DFT results

r²SCAN+rVV10 gives Tl2SnBr6 (I4/m) a hole mass (in the ab plane) of 1.6 m_e and a hole mass (along c) of 0.97 m_e.
r2SCAN meta-GGA predicts that a random alloy of Sc$_{0.5}$V$_{0.5}$Ni$_2$Sn (Fm$\bar{3}$m, cubic) has a mixing energy of -18.4 meV/atom, an interaction parameter of -0.295 eV per shared site, a net spin moment of 0.00 μB/atom, a density of 8.25 g/cm³ and a volume above Vegard's law of 0.1 %.
In experiments on SnS (orthorhombic (GeS-type, Pnma)) at ambient pressure, the band gap is 1.16 eV (single crystal, 20 K, x-polarised optical absorption). r²SCAN50 gives alpha-SnS (Pnma) (at 3 GPa) a calculated band gap of 2.65 eV.
r²SCAN+D4 predicts that HfO(SeO3) (Pnma) has a static dielectric constant of 11.4.
r2SCAN meta-GGA predicts that AlZnV$_2$ (P4/mmm, tetragonal) (remark: The state that began with all its spins parallel has lost its moments, and lies 133 meV per spin above this order in r2SCAN, which is far less than parallel spins do in the model. So its spins don't follow the model, and none of these values can be relied on) has a Neel temperature of 1660 K, a mean field temperature of 2140 K, a Curie Weiss temperature of -1940 K, a magnon bandwidth of 740 meV, a fastest magnon speed of 220 km/s and a slowest magnon speed of 180 km/s.
r²SCAN+DMFT at 600 K with a fixed double counting gives tau4-Al$_3$FeSi$_2$ (Pbcn, orthorhombic) a magnetic ions' share of the states at the poorer edge of the gap by DMFT, taken as 0 if there is no gap or a wide band sets it of 0.00 %.
DFT (PBEsol) gives ordered Ge$_{0.2}$Si$_{0.8}$C (P3m1, trigonal) (remark: without LO-TO splitting) a highest zone-center phonon frequency of 911 cm-1.
r2SCAN meta-GGA gives Fe$_3$MnSi$_4$ (R3, rhombohedral) a density of 6.25 g/cm³, an energy above competing phases of 26 meV/atom, a cohesive energy of 4.77 eV/atom and a states at Fermi level of 0.53 per eV per atom.
In experiments on unstrained RhCr3 (A15, Pm-3n), the band gap is 0 eV (a metal, no gap). DFT-LDA predicts that A15 RhCr$_3$ (-1% equibiaxial strain in (001)) has a calculated band gap of 0.00 eV.
r²SCAN+rVV10 shifted to the HSE06 gap gives CsNaRuCl6 (C2) a refractive index at 589 nm (at 12° from c) of 1.79, a refractive index at 589 nm (at 14° from a) of 1.85 and a refractive index at 589 nm (along b) of 1.91.
r2SCAN meta-GGA predicts that RbPmMo2O8 (P-3m1) has an electron mass (in the ab plane) of 1.1 m_e and an electron mass (along c) of 7.3 m_e.
r²SCAN + SOC gives electrons in SiP$_2$Se$_6$ (R3, rhombohedral) a highest power factor over relaxation time (300 K) of 14 ×10¹⁰ W/(m K² s), a highest power factor over relaxation time (600 K) of 23 ×10¹⁰ W/(m K² s) and a highest power factor over relaxation time (900 K) of 27 ×10¹⁰ W/(m K² s).